Simulation summary

formula, symmetry, system, observed, functional, remark, result
C₁₀H₄BrFO₃, P2₁2₁2₁, -, -, r2SCAN+rVV10, -, volume 11.3 Å³/atom
C22H24La2O16, P-1, -, -, r2SCAN+rVV10, -, mean electron effective mass 11.00 m_e
BaMg2P2, P-3m1, Cr on Mg's site, -, HSE06 hybrid DFT, -, transition level above valence band (+2/+1) 0.21 eV; transition level below conduction band (+2/+1) 1.58 eV; transition level above valence band (+1/0) 0.54 eV; transition level below conduction band (+1/0) 1.24 eV; transition level above valence band (0/-1) 1.30 eV; transition level below conduction band (0/-1) 0.48 eV
Ag₂SnZn, P4/mmm, -, -, r2SCAN meta-GGA, -, plasma frequency 8.38 eV; rms Fermi velocity 13.0 ×10⁵ m/s; resistivity times mean free path 9.39 ×10⁻¹⁶ Ω m²; lowest plasma frequency 8.18 eV; highest plasma frequency 8.47 eV; resistivity times mean free path along best axis 9.13 ×10⁻¹⁶ Ω m²
C54-titanium disilicide, -, -, -, r2SCAN meta-GGA, -, thermal pressure at 300 K (a) 4.1 MPa/K; thermal pressure at 300 K (b) 3.9 MPa/K; thermal pressure at 300 K (c) 4.4 MPa/K
Ag₂CdGeS₂Se₂, C2, -, -, DFT-LDA, doubtful: it includes the strain energy of another functional's geometry, formation energy -0.29 eV/atom
F₁₄Ga₃Na₅, P2₁/c, -, "volume = 12.42 Å³/atom (293 K, diffraction)", r2SCAN meta-GGA, -, volume 12.2 Å³/atom
Ir₆TaW(10-10), P-6m2, "top layer 2 Ir, then TaIr and, on the other side, top layer 2 Ir, then WIr", -, r2SCAN meta-GGA, -, mean surface energy 3.07 J/m²; mean tensile surface stress averaged over directions 3.3 N/m
Ta2W3, P4/mmm, -, -, r2SCAN meta-GGA, -, plasma frequency 7.06 eV; rms Fermi velocity 7.91 ×10⁵ m/s; resistivity times mean free path 8.67 ×10⁻¹⁶ Ω m²; lowest plasma frequency 6.33 eV; highest plasma frequency 7.39 eV; resistivity times mean free path along best axis 7.77 ×10⁻¹⁶ Ω m²
FeO₆RuSr₂, Fm-3m, -, -, r2SCAN+U, -, formation energy -2.29 eV/atom
La6P5S, C2/m, -, -, r2SCAN+rVV10, -, "electrons per atom (filled shells, La 5d) 1.9; electrons per atom (filled shells, La 4f) 0.2; band centre from the Fermi level (filled shells, La 4f) -2.04 eV; electrons per atom (filled shells, P 3p) 3.9; band centre from the Fermi level (filled shells, P 3p) -2.23 eV; electrons per atom (filled shells, S 3p) 4.6"
Gd₃NOSe₂, C2/m, -, -, r2SCAN meta-GGA, -, mean Bader charge (Gd) 1.93 e; mean Bader charge (O) -1.38 e; mean Bader charge (N) -1.75 e; mean Bader charge (Se) -1.34 e
Sc3NiGa3, C2/m, -, -, r2SCAN meta-GGA, -, width of hyperbolic range 0.00 eV; mean interband ε2 from 800 to 2500 nm 37
In4GaN5, P21, -, -, r2SCAN meta-GGA, -, electronic permittivity by r2SCAN 8.82
SbTaZr, I4/mmm, -, -, r2SCAN meta-GGA, -, colour CIELAB (L*) 78; colour CIELAB (a*) 1; colour CIELAB (b*) 4; colour CIELAB (C*) 4
BaAu3Si, R3m, -, -, r2SCAN meta-GGA, -, "resistivity times mean free path, ρλ (along c) 17.83 10⁻¹⁶ Ω m²; energy relative to the I4mm structure -24.26 meV/atom"
BaCaSn(001), Pnma, 4.8 Å thick film, -, HSE06 hybrid DFT, -, surface electron affinity 1.63 eV
AcAl₂Hg₂, P4/nmm, -, -, r2SCAN meta-GGA, -, absorption of a small sphere in water (400 to 700 nm) 12 μm²/μm³; absorption of a small sphere in water (700 to 1350 nm) 5.6 μm²/μm³
CFe₂MgRu, P4/mmm, -, -, r2SCAN meta-GGA, -, mean Bader charge (Mg) 1.58 e; mean Bader charge (Fe) 0.22 e; mean Bader charge (Ru) -0.65 e; mean Bader charge (C) -1.37 e
uranyl divanadate, P2₁/c, -, -, r2SCAN meta-GGA, -, elastic constant (C46) 2.6 GPa
AgCuSiTe₄Zn, I-4, Zn vacancy, -, r2SCAN+rVV10 with HSE06 band edges, further charges may be stable, unpaired electrons (charge -1) 1; unpaired electrons (charge -2) 0.00
CuSe₂Y, C2/m, "Y-site Zr, defect formation energy minimized over growth conditions", -, r2SCAN with HSE06 band edges, -, formation energy with Fermi level in mid gap 0.91 eV
Hf₂S₅SeTi, Cm, "two-dimensional structure, 2 monolayers", -, rVV10, -, cleavage energy 0.41 J/m2
ordered Hf₀.₅Zr₀.₅SnS₄, C2/m, -, -, HSE06@PBE, -, calculated band gap 1.18 eV